First-principles data

## RbAlF4 [#59]
r²SCAN results
lattice vibrational entropy at 50 K: 16.2 J/(mol K)
lattice vibrational entropy at 100 K: 46.8 J/(mol K)
lattice vibrational entropy at 200 K: 102.6 J/(mol K)
lattice vibrational entropy at 298 K: 147.0 J/(mol K)
lattice vibrational entropy at 600 K: 240.0 J/(mol K)
lattice vibrational entropy at 1000 K: 313.8 J/(mol K)

## Sc2O2S [P-3m1]
r²SCAN results
lattice vibrational entropy at 50 K: 2.5 J/(mol K)
lattice vibrational entropy at 100 K: 16.0 J/(mol K)
lattice vibrational entropy at 200 K: 56.0 J/(mol K)
lattice vibrational entropy at 298 K: 92.0 J/(mol K)
lattice vibrational entropy at 600 K: 169.0 J/(mol K)
lattice vibrational entropy at 1000 K: 230.5 J/(mol K)
experimental value: Sc2O2S (hexagonal, P63/mmc): standard entropy = 90.8 J/(mol K) (298 K)

## YAgSe2 [#19]
r²SCAN results
lattice vibrational entropy at 50 K: 30.0 J/(mol K)
lattice vibrational entropy at 100 K: 72.8 J/(mol K)
lattice vibrational entropy at 200 K: 132.8 J/(mol K)
lattice vibrational entropy at 298 K: 170.8 J/(mol K)
lattice vibrational entropy at 600 K: 239.2 J/(mol K)
lattice vibrational entropy at 1000 K: 290.0 J/(mol K)

## Mn3InC [#221]
r²SCAN results
lattice vibrational entropy at 50 K: 9.5 J/(mol K)
lattice vibrational entropy at 100 K: 39.5 J/(mol K)
lattice vibrational entropy at 200 K: 95.0 J/(mol K)
lattice vibrational entropy at 298 K: 135.5 J/(mol K)
lattice vibrational entropy at 600 K: 216.0 J/(mol K)
lattice vibrational entropy at 1000 K: 278.0 J/(mol K)

## β-B6O
r²SCAN results
lattice vibrational entropy at 50 K: 0.0 J/(mol K)
lattice vibrational entropy at 100 K: 2.1 J/(mol K)
lattice vibrational entropy at 200 K: 14.0 J/(mol K)
lattice vibrational entropy at 298 K: 35.0 J/(mol K)
lattice vibrational entropy at 600 K: 107.8 J/(mol K)
lattice vibrational entropy at 1000 K: 182.0 J/(mol K)
experimental value: B0.857143O0.142857 (alloy, R-3m): standard entropy = 5.621 J/(mol K) (298.15 K)

## ilmenite-type ZnGeO3 [#148]
r²SCAN results
lattice vibrational entropy at 50 K: 4.0 J/(mol K)
lattice vibrational entropy at 100 K: 18.5 J/(mol K)
lattice vibrational entropy at 200 K: 54.0 J/(mol K)
lattice vibrational entropy at 298 K: 86.5 J/(mol K)
lattice vibrational entropy at 600 K: 159.5 J/(mol K)
lattice vibrational entropy at 1000 K: 220.0 J/(mol K)

## Sr2Ti7O16 [R-3]
r²SCAN results
lattice vibrational entropy at 50 K: 18 J/(mol K)
lattice vibrational entropy at 100 K: 82 J/(mol K)
lattice vibrational entropy at 200 K: 260 J/(mol K)
lattice vibrational entropy at 298 K: 425 J/(mol K)
lattice vibrational entropy at 600 K: 795 J/(mol K)
lattice vibrational entropy at 1000 K: 1098 J/(mol K)

## Th3P4 [#220]
r²SCAN results
lattice vibrational entropy at 50 K: 25.2 J/(mol K)
lattice vibrational entropy at 100 K: 77.0 J/(mol K)
lattice vibrational entropy at 200 K: 165.9 J/(mol K)
lattice vibrational entropy at 298 K: 228.2 J/(mol K)
lattice vibrational entropy at 600 K: 345.8 J/(mol K)
lattice vibrational entropy at 1000 K: 433.3 J/(mol K)
experimental value: standard entropy = 221.8 J/(mol K) (298 K)